Values from experiment

- Co3Ta (α, fcc, Pm-3m, 4 atoms per cell): volume of the unit cell (experimental) 48.51 Å³, or 12.13 Å³ per atom
- KInP2O7 (P21/c, Z = 4, 293 K, diffraction): volume of the unit cell (experimental) 623 Å³, or 14.16 Å³ per atom
- Ba2ErNbO6 (Fm-3m, 40 atoms per cell, X-ray Rietveld refinement): volume of the unit cell (experimental) 594.8 Å³, or 14.87 Å³ per atom
- Cs2LiGaF6 (P-3m1, Z = 1, diffraction): volume of the unit cell (experimental) 172 Å³, or 17.20 Å³ per atom
- RhSn4 (P3121, Z = 3, single crystal, 300 K, X-ray diffraction): volume of the unit cell (experimental) 343.4 Å³, or 22.89 Å³ per atom
- LiTl (β-brass type, Pm-3m, 2 atoms per cell, powder, Guinier X-ray diffraction): volume of the unit cell (experimental) 40.47 Å³, or 20.23 Å³ per atom
- C9H3Cl3N4O5 (P21, 48 atoms per cell, 120 K, diffraction): volume of the unit cell (experimental) 636.9 Å³, or 13.27 Å³ per atom
- Mg3Si2H4O9 (P63cm, Z = 2, diffraction): volume of the unit cell (experimental) 356.1 Å³, or 9.89 Å³ per atom
- K2Ga2B2O7 (P321, Z = 3, diffraction): volume of the unit cell (experimental) 551.8 Å³, or 14.15 Å³ per atom
- PbMoO4 (scheelite type, I41/a, Z = 4): volume of the unit cell (experimental) 357.1 Å³, or 14.88 Å³ per atom
- Cu3Mo2O9 (Pnma, Z = 4, diffraction): volume of the unit cell (experimental) 769.5 Å³, or 13.74 Å³ per atom
- TlFeS2 (C2/m, Z = 4, diffraction): volume of the unit cell (experimental) 379 Å³, or 23.69 Å³ per atom
- MgCCo3 (Pm-3m, Z = 1, powder X-ray diffraction): volume of the unit cell (experimental) 54.96 Å³, or 10.99 Å³ per atom
- H2O2 (tetragonal, P41212, 16 atoms per cell): volume of the unit cell (experimental) 130.6 Å³, or 8.16 Å³ per atom
- AcBr3 (Y(OH)3 type, P63/m, 8 atoms per cell): volume of the unit cell (experimental) 264.5 Å³, or 33.06 Å³ per atom
- YbOI (PbFCl type, P4/nmm, 6 atoms per cell): volume of the unit cell (experimental) 138 Å³, or 23.01 Å³ per atom